First-principles data

According to LDA (VWN), Sr$_2$Ca$_2$Sb$_2$S [I4/mmm] has a calculated lowest direct bandgap of 1.042 eV.

At the DFT-HSE06 level, Cs$_2$LiAuF$_6$ [I4/mmm] (strained +2.25% in shear between [110] and [001]) shows a calculated lowest direct bandgap of 3.884 eV.

At the DFT-PBEsol level, Cs$_2$AuCl [Cmcm] (ε$_{biax}$ = -1.2% in the (001) plane) shows a calculated lowest direct bandgap of 0.470 eV.

At the HSE12s+SOC level, MgV$_2$O$_6$ [C2/m] shows a calculated lowest direct bandgap of 4.854 eV.

According to DFT-PBEsol, MgCdZn$_2$O$_4$ [I$\bar{4}$m2] (ε$_{biax}$ = +1% in the (001) plane) has a calculated lowest direct bandgap of 2.013 eV.

At the r2SCAN50 level, LiAuF2 [R-3m] shows a calculated lowest direct bandgap of 6.944 eV.

At the GW (G0W0@r2SCAN) level, Ge$_2$Bi$_2$S$_5$ [Cm] shows a calculated lowest direct bandgap of 1.056 eV.

At the DFT-PBEsol level, Ca$_2$Sb$_2$O$_7$ [C2/m] shows a calculated lowest direct bandgap of 2.610 eV.

At the DFT (LDA) level, KCdAs [P4/nmm] (remark: doubtful: the gap is so narrow that the bands may be crossed or inverted) shows a calculated lowest direct bandgap of 0.087 eV.

According to DFT-PBEsol, the (100) face of Li$_2$BaAs$_2$ [I4/mmm] (d$_{slab}$ = 11.2 Å) has a calculated lowest direct bandgap of 0.351 eV.

According to TASK, In4GaP4Sb [Imm2] (at 3 GPa) has a calculated lowest direct bandgap of 1.221 eV.

According to PBEsol+D3(BJ), C$_8$H$_{12}$P$_4$ [P$\bar{1}$] (3 GPa) has a calculated lowest direct bandgap of 1.857 eV.

As measured, unstrained ZnSiP2 (I-42d) has a smallest direct gap of 2.96 eV (298 K). At the GW (G0W0@r2SCAN) level, chalcopyrite ZnSiP$_2$ (-2.4% (110) biaxial strain, out-of-plane dimension fixed) shows a calculated lowest direct bandgap of 1.807 eV.

According to DFT-HSE06, BaSi7P10 [P1] (+1.6% biaxial strain in the (001) plane) has a calculated lowest direct bandgap of 1.516 eV, a strain energy E$_s$ of 5.037 meV/atom and a mean in-plane stress σ$_∥$ (positive = tensile) of 2.209 GPa.

As measured, GaTe0.5Se0.5 (alloy, monoclinic, C2/m) has a band gap of 1.8 eV (nanostructure, photoluminescence). According to HSE12s, ordered GaTe$_{0.5}$Se$_{0.5}$ [P$\bar{3}$m1] (2 GPa) has a calculated lowest direct bandgap of 1.054 eV.

At the DFT (LDA) level, Zn3WN4 [I-42m] (-3% biaxial strain in the (100) plane) shows a calculated lowest direct bandgap of 2.268 eV.

According to HSE06+D3, NbS2Br2 [C2/m] has a calculated lowest direct bandgap of 2.462 eV.

According to DFT-PBEsol, Ga3AlPAs3 [Pmm2] has a calculated lowest direct bandgap of 0.992 eV.

At the DD-r2SCANH+SOC level, C4H4I2CdN2 [C2/c] shows a calculated lowest direct bandgap of 3.841 eV.

According to DFT-HSE06, Al2B6N5P3 [P3m1] has a calculated lowest direct bandgap of 1.897 eV and a median optical transition energy of 8.486 eV.

At the DFT-HSE06 level, Sn$_4$CdSeTe$_4$ [R3m] (constrained to the Sn$_4$GeSeTe$_4$ lattice) shows a calculated lowest direct bandgap of 0.396 eV.

At the AM05 level, the (100) face of Tl$_2$HgBr$_4$ [C2/m] (d$_{slab}$ = 11.8 Å) shows a calculated lowest direct bandgap of 2.403 eV.

At the DFT-HSE06 level, Bi$_2$WO$_6$ [Aea2] shows a calculated lowest direct bandgap of 3.545 eV.

At the HSE12 level, Rb$_2$LiInH$_6$ [Fm$\bar{3}$m] shows a calculated lowest direct bandgap of 2.853 eV and a harmonic average of the effective mass of holes over crystal directions of 0.498 m₀.